Computed values

[WC] (10-10)-oriented Al3AuRh2Zr3 surface in P-62m, No. 189, 12.5 Å thick layer: density of states N(E) averaged over approximately EF ± 0.2 eV = 0.651 states/eV per atom
[DD-RSH-CAM with spin-orbit coupling] ZnBeAlSi2BN6 in P1: calculated VBM–CBM gap = 6.70 eV
[HSE06] Sc2O2S in P63/mmc, Ni on Sc's site: trap level Et − Ev (-/2-) = 2.84 eV, trap depth Ec − Et (-/2-) = 0.34 eV
[r2SCAN] B2Pd8Sb in C2/m, No. 12: unscreened plasma energy of the conduction electrons = 4.46 eV, lowest principal unscreened plasma frequency = 3.88 eV, plasmonic quality factor −ε1/ε2 at 633 nm = 0.44, αs (opaque sample) = 36 %, visible light transmission (VLT) through a 10 nm film = 29 %, spectral width of the hyperbolic regime = 0.00 eV
[r2SCAN shifted to the HSE06 gap] CaCuF8Hg2 in P-1, No. 2: refractive index at 589 nm for light polarized at 40° to b = 1.61, index of refraction at 589 nm for light polarized 36° from the c-axis = 1.64, refractive index n at 44° from [100] (λ = 589 nm) = 1.66
[r2SCAN] In3S2Se2 in C2/m, No. 12: crystal density = 5.34 g/cc, ΔE vs. competing phases = 45 meV per atom
[HSE06] wurtz-stannite Cu2MgSe4Si, vacant Si site (Va_{Si}) (remark: further charges may be stable): zero-phonon line for hole capture in charge state -2 = 1.18 eV, relaxation energy for hole capture in charge state -2 = 0.17 eV, average phonon energy for hole capture in charge state -2 = 21 meV, Huang–Rhys factor (lower bound) for hole capture in the -2 charge state = 7.9, classical NMP hole-capture barrier (initial charge state -2) = 1.51 eV, PL band maximum ħω_max for radiative capture of a VBM hole in charge state -2 = 1.01 eV
[Boltzmann equation in r2SCAN] GeRu2Ti in P4/mmm, No. 123 (remark: without scattering by electrons; metallic, and in good metals electrons carry most of the heat; the lattice part leaves out scattering by electrons, so may be too high): lattice thermal conductivity anisotropy ratio κ_max/κ_min at room temperature (BTE, r2SCAN) = 1.43, lattice thermal conductivity along the least conductive direction at room temperature (BTE, r2SCAN) = 12.75 W/(m K), average κL (r2SCAN, 300 K) = 16.4 W/(m K); vs lab value: GeRu2Ti (Fm-3m): thermal conductivity 11.2 W/(m K) (polycrystal, 300 K, less the electrons' part, PPMS thermal transport)
[r2SCAN+U] CoO6RhTe in P-31c, No. 163: plasma energy = 1.27 eV, rms Fermi velocity ⟨v_F²⟩^(1/2) = 1.17 ×10⁵ m/s, bulk resistivity × electron mean free path = 40.5 ×10⁻¹⁶ Ω m², minimum plasma energy ħω_p = 0.82 eV, plasma frequency along the direction where it is highest = 1.44 eV, product of resistivity and electron mean free path along the most favourable axis = 33.9 ×10⁻¹⁶ Ω m²
[r2SCAN] (110)-oriented Al3FeMn2 surface in P4/mmm, No. 123: surface energy = 1.76 J m⁻²
[r2SCAN] CaP2Pd4 in Cmmm, No. 65: calculated VBM–CBM gap = 0.00 eV
[r2SCAN] Au3Ba5Sr in P2/m, No. 10: average QTAIM atomic volume of Ba = 44.0 Å³, average QTAIM atomic volume of Sr = 38.2 Å³, average QTAIM atomic volume of Au = 57.9 Å³
[r2SCAN] Cs3KAu3 in C2/m: average QTAIM atomic volume of Cs = 47.0 Å³, average QTAIM atomic volume of K = 30.2 Å³, average QTAIM atomic volume of Au = 49.2 Å³
[r2SCAN+rVV10] Au4Ba3Sb2 in C2/m, No. 12: volume-normalized absorption cross section of a small nanosphere in water (400–700 nm) = 20 μm²/μm³, volume-normalized absorption cross section of a small nanosphere in water (700–1350 nm) = 5.6 μm²/μm³
[r2SCAN+rVV10] Cs2La6Te9 in P63/mcm, No. 193: total magnetic moment per atom = 0.00 Bohr magnetons per atom
[HSE06] BrCsI2K2 in Immm, No. 71: calculated lowest direct bandgap = 4.796 eV
[r2SCAN] Mg5Si2Sr in Immm, No. 71: average QTAIM atomic volume of Sr = 22.1 Å³, average QTAIM atomic volume of Mg = 10.4 Å³, average QTAIM atomic volume of Si = 49.1 Å³
[r2SCAN] AgReO4 in I41cd: elastic constant C33 = 64.83 GPa, elastic constant C44 = 7.90 GPa, Poisson's ratio from the Hill-averaged bulk and shear moduli = 0.366, speed of sound (longitudinal, polycrystalline) = 2.650 km s⁻¹, transverse acoustic velocity vT in polycrystalline form = 1.217 km s⁻¹, Debye temperature from elastic constants = 159.7 K
[r2SCAN] TiAl3-type InPd3 in I4/mmm, No. 139: volume = 16.0 Å^3/atom
[r2SCAN] (001)-oriented double perovskite calcium magnesium tungstate surface, top layer 2 O, then MgW, from the bulk band edges: surface ionization potential (IP) = 6.93 eV
[PBEsol] Ag2AuCoO4 in Pm: volume = 14.2 Å^3/atom
[r2SCAN] Hf4ZrC4 in C2/m, (101) surface: surface energy = 2.07 J m⁻²
[r2SCAN] La3Ga3Al in C2/m: partial DOS of La 5d states at EF per eV and La atom = 0.79, partial DOS of La 4f states at EF per eV and La atom = 0.068, partial DOS of Ga 4s states at EF per eV and Ga atom = 0.021, partial DOS of Ga 4p states at EF per eV and Ga atom = 0.31, partial DOS of Al 3p states at EF per eV and Al atom = 0.15
[r2SCAN] Au5Sr in P6/mmm, No. 191: mean vibrational wavenumber of the Sr sublattice = 89 1/cm, mean vibrational wavenumber of the Au sublattice = 84 1/cm